compound  symmetry  functional  remark  result  measured
glassy S₅₄Ge₄₆  -  r2SCAN+rVV10  a learned potential made the glass; this method failed its lab check; its conductivities tend to be low  600 K thermal conductivity by the Allen-Feldman (AF) method 0.257 W m-1 K-1  -
NaSc(SeO₃)₂  Pnma, #62  optB88-vdW  -  length of lattice vector a 12.708 Å; unit-cell edge length b 5.544 Å; cell parameter along the c axis 8.181 Å  a = 12.807, b = 5.465, c = 8.141 Å (298 K, diffraction, on the paper's own axes)
C₂₆H₁₆CuN₄O₄  P-1, #2  r2SCAN+rVV10  -  mean atomic volume 10.3 A^3/atom  -
Fe₂NiPd intermetallic  P4/mmm, #123  r²SCAN  -  closest Fe–Fe contact distance 2.59 Å; distance between the nearest nickel and palladium atoms 2.59 Å  -
C18H14Cl4CuN4O10  P-1  r2SCAN+rVV10  -  mean atomic volume 10.4 A^3/atom  -
LaZnN  P42/mmc  r²SCAN  -  mean atomic volume 18.2 A^3/atom  -
mercury zinc selenide (HgZnSe₂)  Pmn2₁, #31  r2SCAN + spin-orbit coupling  The undoped crystal's own electrons and holes change the coefficient by 10 μV/K or more up to 10¹⁸ per cm³ at 600 K and up to 10¹⁹ at 900 K, and the second set's often at heavier doping and lower temperature too. Those values, of which some even have their sign reversed, hang on the gap, and on giving electrons and holes the same relaxation time. r2SCAN usually makes a gap too narrow. HSE06 gives these bands a gap of 0.81 eV  σ_cc/τ at zero doping and T = 300 K 0.0016 ×10¹⁸ per Ω m s; σ_cc/τ at zero doping and T = 600 K 0.10 ×10¹⁸ per Ω m s; σ_cc/τ at zero doping and T = 900 K 0.51 ×10¹⁸ per Ω m s  -
K3Sc2InO6  C2/m  r²SCAN  -  n(K 3p) per atom summed over filled states 6.0; centre of gravity of the occupied K 3p states with respect to the top of the valence band -12.22 eV; n(Sc 3d) per atom summed over filled states 1.2; centre of gravity of the occupied Sc 3d states with respect to the top of the valence band -1.82 eV; n(In 5s) per atom summed over filled states 0.6; centre of gravity of the occupied In 5s states with respect to the top of the valence band -4.77 eV  -
La₃Ag₃Ga₂ intermetallic  Cmcm, #63  r²SCAN  -  bare intraband plasma frequency ħω_p 2.46 eV; lowest of the three principal unscreened plasma energies 2.18 eV; lowest plasmon energy 11.63 eV; localised surface plasmon Q factor (−ε_1/ε_2) for 633 nm light 0.32; solar absorptance at zero transmittance 40 %; fraction of daylight transmitted by a 10-nm-thick film 31 %  -
ScP₃O₉ (scandium metaphosphate)  Cc, #9  r²SCAN  -  maximum squared thickness-shear coupling factor 0.4 %; max. e31,f (clamped film) 0.18 C m⁻²; largest energy harvesting figure of merit e_31,f²/ε 0.55 GPa  -
rubidium cadmium iridium chloride (RbCdIrCl₆)  P312, #149  r2SCAN+rVV10  -  bulk modulus B_0 22 GPa  -
KAg2Cl3  Cmcm  r2SCAN+rVV10  -  splitting of the top two valence bands 0.00 eV  -